{"compound": "TaPtSe3Te", "space_group": "Cm, No. 8", "method": "rev-vdW-DF2", "volume [Å³ per atom]": 23}
{"compound": "Ba2SrBiO6", "space_group": "P-31c", "method": "DFT (r2SCAN)", "volume [Å³ per atom]": 19}
{"compound": "VNi9In2", "space_group": "P4/mmm, No. 123", "method": "DFT (r2SCAN)", "volume [Å³ per atom]": 12}
{"compound": "Pd5Ag2Te", "space_group": "I4mm", "system": "+2.4% uniaxial strain along [001]", "method": "SevenNet-0 (machine-learned potential)", "volume [Å³ per atom]": 17}
{"compound": "naquite (FeSi)", "method": "vdW-DF2", "volume [Å³ per atom]": 12}
{"compound": "La5Ga2Bi", "space_group": "I4/mcm, No. 140", "method": "DFT (r2SCAN)", "volume [Å³ per atom]": 32}
{"compound": "Li2MnSnSe4", "space_group": "Pc", "method": "DFT (r2SCAN)", "volume [Å³ per atom]": 26}
{"compound": "C5H5ClIAs", "space_group": "P21/m", "method": "r²SCAN+D3(BJ)", "volume [Å³ per atom]": 17}
{"compound": "TiCuAl2", "space_group": "P4/mmm, No. 123", "method": "OFR2", "volume [Å³ per atom]": 14}
{"compound": "zinc-blende GaSb", "space_group": "F-43m, No. 216", "method": "DFT (LDA)", "volume [Å³ per atom]": 28}
{"compound": "ferberite (FeWO4)", "space_group": "P2/c, No. 13", "measured": "volume 11.25 Å³/atom (diffraction)", "method": "r²SCAN+rVV10", "volume [Å³ per atom]": 11}
{"compound": "BaHg2ZnF8", "space_group": "P2/m", "method": "DFT (r2SCAN)", "volume [Å³ per atom]": 15}
{"compound": "HgIn2GeN4", "space_group": "I-42m", "method": "r²SCAN+rVV10", "volume [Å³ per atom]": 14}
{"compound": "TaVMo2B4", "space_group": "Amm2, No. 38", "method": "DFT (r2SCAN)", "volume [Å³ per atom]": 10}
{"compound": "Ca2Sc6O", "space_group": "Fm-3m, No. 225", "method": "MS0", "volume [Å³ per atom]": 25}
{"compound": "Cu3SiSe4", "space_group": "I-42m, No. 121", "method": "HSE06+D3", "volume [Å³ per atom]": 20}
{"compound": "HfTiSnS6", "space_group": "P3m1, No. 156", "method": "r²SCAN+rVV10", "volume [Å³ per atom]": 22}
{"compound": "MgInF5", "space_group": "Immm", "method": "SevenNet-l3i5 (machine-learned potential)", "volume [Å³ per atom]": 14}
{"compound": "DyCoGa5", "space_group": "P4/mmm, No. 123", "method": "DFT (r2SCAN)", "volume [Å³ per atom]": 17}
{"compound": "BaAg2Pd", "space_group": "Cmcm, No. 63", "system": "-1.6% biaxial strain in the (100) plane", "method": "DFT-PBEsol", "volume [Å³ per atom]": 23}
{"compound": "Bi2AlS4Cl", "space_group": "C2/m", "system": "at 1.5 GPa", "method": "DFT (r2SCAN)", "volume [Å³ per atom]": 22}
{"compound": "Al4CN2Se", "space_group": "I-42m, No. 121", "method": "PBEsol+D3(BJ)", "volume [Å³ per atom]": 13}
{"compound": "CuGaP", "space_group": "P3, No. 143", "method": "r²SCAN+rVV10", "volume [Å³ per atom]": 17}
{"compound": "Ga8P4As3Sb", "space_group": "P3m1", "method": "DFT (r2SCAN)", "volume [Å³ per atom]": 22}